DFT results

According to r2SCAN, intermetallic Mg<sub>2</sub>IrPt in P4/mmm has a plasma frequency ω<sub>p</sub> of 6.42 eV, a Fermi-surface rms average of v<sub>F</sub> of 9.21 ×10⁵ m/s, a figure of merit ρ<sub>0λ</sub> of 11.6 ×10⁻¹⁶ Ω m², a minimum plasma frequency of 5.37 eV, a largest principal plasma frequency of 6.89 eV and a best-axis ρλ of 10.4 ×10⁻¹⁶ Ω m².
At the EV93 level, the nickel lead fluoride NiPbF<sub>6</sub> in R-3 shows a magnetization M of 0.25 μB/atom.
According to r2SCAN, Ce2PuN2Te2 in C2/m has a nitrogen electric field gradient (V<sub>zz</sub>) of 0.59 ×10²¹ V/m², an asymmetry parameter η of the N EFG tensor of 0.88, a N NQCC (absolute value) of 0.293 MHz, a maximum nitrogen nuclear quadrupole resonance (NQR) frequency of 0.284 MHz, a tellurium electric field gradient (V<sub>zz</sub>) of 3.57 ×10²¹ V/m² and an asymmetry parameter η of the Te EFG tensor of 0.18.
According to r2SCAN, CrMn2 in P63/mmc has a density of states at the Fermi level of 0.59 per eV per atom.
According to r²SCAN+rVV10, C<sub>9</sub>H<sub>12</sub>N<sub>2</sub>O in P2<sub>1</sub> has a number of electrons in occupied 2p states per C atom of 2.8, a DOS-weighted average of E − E<sub>VBM</sub> over occupied C 2p states of -5.28 eV, a number of electrons in occupied 1s states per H atom of 0.6, a DOS-weighted average of E − E<sub>VBM</sub> over occupied H 1s states of -6.04 eV, a number of electrons in occupied 2p states per O atom of 4.7 and a DOS-weighted average of E − E<sub>VBM</sub> over occupied O 2p states of -3.48 eV.
According to r2SCAN, the silver iridium oxide AgIrO<sub>4</sub> in P-1 has a silver electric field gradient (V<sub>zz</sub>) of 4.28 ×10²¹ V/m².
At the r²SCAN+D3 level, CsSc(SeO3)2 in Pnma shows an E<sub>f</sub> of -1.92 eV per atom.
According to r2SCAN, intermetallic SrNi<sub>2</sub>RhGa<sub>4</sub> in R-3m has a strontium electric field gradient (V<sub>zz</sub>) of 0.02 ×10²¹ V/m², a nickel electric field gradient (V<sub>zz</sub>) of -0.81 ×10²¹ V/m², an asymmetry parameter η of the Ni EFG tensor of 0.00, a Ni NQCC (absolute value) of 3.16 MHz, a maximum nickel nuclear quadrupole resonance (NQR) frequency of 1.58 MHz and a rhodium electric field gradient (V<sub>zz</sub>) of -1.33 ×10²¹ V/m².
According to r²SCAN+U+rVV10, the potassium silver chromium chloride KAg<sub>2</sub>CrCl<sub>6</sub> in R3 has a volume of 24.2 Å^3/atom.
According to r2SCAN, Mo2VSi2 in P4/mbm (+1.2% biaxial strain in the (001) plane) has an a-axis length of 6.534 angstrom, a lattice parameter c of 3.291 angstrom, a density of 7.069 g/cm³, a mean NN distance of 2.492 angstrom, a minimum distance from V to its nearest neighbors of 2.549 angstrom and a d<sub>max</sub> from V to its first coordination shell of 2.549 angstrom.
According to r²SCAN with HSE06 band edges, Sn on Tl's site in Li5TlO4 in P42/nmc (in the growth that favours it most) (remark: further charges may be stable) has a midgap formation energy of 0.44 eV.
At the r²SCAN+rVV10 level, CuAu2SnTe4 in I-42m shows a shear modulus of elasticity of 14.7 GPa, a Young's modulus E of 40.8 GPa, a Poisson's ratio ν of 0.38, a density of 7.58 g/cm³, a bulk modulus (K) of 58.5 GPa and a universal elastic anisotropy (A<sub>U</sub>) of 1.1.
According to PBE+D3, cubic strontium titanium trioxide in Pm-3m has an isotropic modulus of rigidity of 115 GPa, a Young's modulus (isotropic average) of 284 GPa, a ν<sub>iso</sub> of 0.235, a single-crystal elastic constant C11 of 335 GPa, a single-crystal elastic constant C12 of 99.7 GPa and a single-crystal elastic constant C13 of 99.7 GPa. As measured, it has a shear modulus of 117 GPa (cubic perovskite), a Young's modulus of 285 GPa, a Poisson's ratio of 0.226 (perovskite, cubic, 298 K, Hill average of single-crystal constants, ultrasonic pulse), a C11 of 311.6 GPa (cubic perovskite, single crystal, 295 K, resonant ultrasound spectroscopy) and a C12 of 102.7 GPa (cubic, single crystal, 298 K).
According to HISS, KRbLaYS<sub>4</sub> in P2/m has a calculated band gap of 3.77 eV.
At the r2SCAN level, zinc-blende gallium mononitride in F-43m (remark: doubtful) shows a direction-averaged lattice contribution to the thermal conductivity at 300 K of 217.6 W/m·K. In the lab, GaN (P63mc) shows a thermal conductivity of 230 W/(m K) (295 K).
At the PBEsol level, Al2TeS in P4/mmm shows an E<sub>f</sub> of -0.29 eV per atom.
According to Boltzmann equation in r²SCAN+rVV10, the calcium magnesium zinc arsenide CaMgZnAs<sub>2</sub> in P3m1 (temperature: 300) has an isotropically averaged lattice contribution to the thermal conductivity at 300 K (vdW-corrected r2SCAN) of 4.81 W/m·K, a lowest directional κ<sub>L</sub> at 300 K (r2SCAN, phonon BTE) of 3.74 W/m·K, a ratio of largest to smallest principal lattice thermal conductivity at 300 K from the phonon Boltzmann equation at the r²SCAN level of 1.43, a mean phonon Γ/ω at 300 K (r2SCAN BTE) of 1.18 % and a ratio of coherence conductivity κ<sub>c</sub> to total lattice thermal conductivity κ<sub>L</sub> at 300 K (BTE with the r2SCAN functional) of 2.11 %.
At the r²SCAN+D3(BJ) level, Sn<sub>2</sub>Ta<sub>2</sub>SSe<sub>7</sub> in P3m1 ((0001) biaxial strain, ε = +0.8%) shows an a-axis length of 3.677 angstrom, a lattice parameter c of 24.69 angstrom, a density of 6.801 g/cm³, a mean NN distance of 2.633 angstrom, a minimum distance from Se to its nearest neighbors of 2.629 angstrom and a d<sub>max</sub> from Se to its first coordination shell of 2.673 angstrom.
According to r²SCAN+U, Co<sub>3</sub>OF<sub>5</sub> in P-1 has a dE_g/dP of -27.2 meV/GPa, a calculated dE_g/d ln V of 3.28 eV, a calculated hydrostatic deformation potential of the lowest direct gap (dE/d ln V) of 3.55 eV, a volume dependence of the magnetic moment, ∂ln m/∂ln V of 0.18 and a bulk modulus (K) of 121 GPa.
At the r2SCAN level, intermetallic HfZnIn in P-6m2 shows a free-carrier plasma energy without interband screening of 3.87 eV, a minimum Drude plasma frequency over polarization directions of 2.74 eV, a ħω of the lowest plasmon of 13.45 eV, a total solar absorptance of an opaque surface of 47 %, a visible light transmittance of a 10 nm film of 25 % and a width of the energy range where the principal components of Re ε differ in sign of 0.00 eV.
At the r²SCAN+rVV10 level, the potassium sodium selenide KNaSe in Pnma (T = 300 K) shows a frequency at which the normalised accumulated lattice thermal conductivity for 100 nm crystallites reaches 50% of 52 cm⁻¹ and a frequency at which the normalised accumulated lattice thermal conductivity for 100 nm crystallites reaches 90% of 105 cm⁻¹.
According to r²SCAN+rVV10, the strontium bismuth indium selenide Sr<sub>2</sub>BiInSe<sub>5</sub> in Cmc2<sub>1</sub> has an In NQCC (absolute value) of 157 MHz and a maximum indium nuclear quadrupole resonance (NQR) frequency of 24.5 MHz.
According to r²SCAN+D3(BJ), Ga<sub>8</sub>Se<sub>5</sub>S<sub>3</sub> in P3m1 ((0001) biaxial strain, ε = -1%) has an a-axis length of 3.652 angstrom, a density of 4.736 g/cm³, a mean NN distance of 2.398 angstrom, a minimum distance from S to its nearest neighbors of 2.348 angstrom and a d<sub>max</sub> from S to its first coordination shell of 2.349 angstrom.
At the r2SCAN level, intermetallic Cu<sub>4</sub>Au<sub>3</sub> in I4/mmm shows a calculated band gap of 0.00 eV.
According to r2SCAN, Zr<sub>4</sub>Bi<sub>3</sub>AsSe<sub>4</sub> in Cm has a volume of 23.9 Å^3/atom.
At the LDA level, AsTe<sub>2</sub> in C2/m shows a minimum optical phonon frequency ω<sub>min</sub> at the Γ point (imaginary modes negative) of 47.94 cm⁻¹.
According to r2SCAN, C<sub>14</sub>H<sub>12</sub>O<sub>8</sub>S<sub>4</sub> in P-1 (+3.6% axial strain in the [100] direction) has a conduction-band effective mass of 3.61 m_0.
At the r²SCAN+rVV10 level, C<sub>6</sub>H<sub>5</sub>O<sub>4</sub>N<sub>3</sub> in P2<sub>1</sub>/c shows a density of 1.77 g/cm³, an E<sub>hull</sub> (compound itself excluded from the hull) of 513 meV atom⁻¹ and a cohesive energy of the solid of 4.80 eV per atom.
At the r²SCAN+U shifted to the HSE06 gap level, AgV<sub>2</sub>(P<sub>2</sub>O<sub>7</sub>)<sub>2</sub> in P-1 shows a calculated absorption edge offset above E<sub>g</sub> of 0.01 eV, a direct absorption onset at α = 10 μm⁻¹ of 1.62 eV and a limiting efficiency of a 0.5-micrometre-thick solar cell based on the direct absorption spectrum of 25.6 %.
At the r²SCAN with spin–orbit coupling level, holes in BaAg2GeS4 in I-42m shows a peak thermoelectric power factor per relaxation time at 300 K of 5.5 ×10¹⁰ W/(m K² s), a peak thermoelectric power factor per relaxation time at 600 K of 15 ×10¹⁰ W/(m K² s) and a peak thermoelectric power factor per relaxation time at 900 K of 26 ×10¹⁰ W/(m K² s).
According to r²SCAN+rVV10, melt-quenched amorphous SiC (atomic ratio Si:C = 78:22, 2.225 g/cm3) (remark: a learned potential made the glass) has an elastic modulus of 120.860 GPa, a mean nearest-neighbour bond distance of 2.192 angstrom, an energy of formation from the elements of 0.307 eV per atom and a hydrostatic pressure P of -5.416 GPa.
At the r2SCAN level, the (013) surface of Fe3GaAl2 in Pmmm shows a work function φ of 4.55 eV.